Calculated properties

| Crystal | Symmetry | Theory | Result | measured |
|---|---|---|---|---|
| FrAg3S2 | P-3m1 | DFT (r2SCAN) | unit-cell edge length a 5.932 Å; c 6.377 Å | - |
| ScNi4In | Cmmm | DFT (r2SCAN) | unit-cell edge length a 4.816 Å; cell length b 8.750 Å; c 4.061 Å; calculated density 7.656 g/cm3; avg. NN distance rNN 2.475 Å; average nearest-neighbor distance around In (CN = 8) 2.564 Å | - |
| ZnCsAs | P63/mmc | DFT (PBEsol) | unit-cell edge length a 4.230 Å; c 11.57 Å; calculated density 5.060 g/cm3; avg. NN distance rNN 2.890 Å; average nearest-neighbor distance around As (CN = 3) 2.442 Å | - |
| US2O9 | P-1 | DFT (PBEsol) | unit-cell edge length a 6.606 Å; cell length b 6.878 Å; c 8.108 Å | a = 6.478, b = 6.842, c = 8.001 Å (on the paper's own axes) |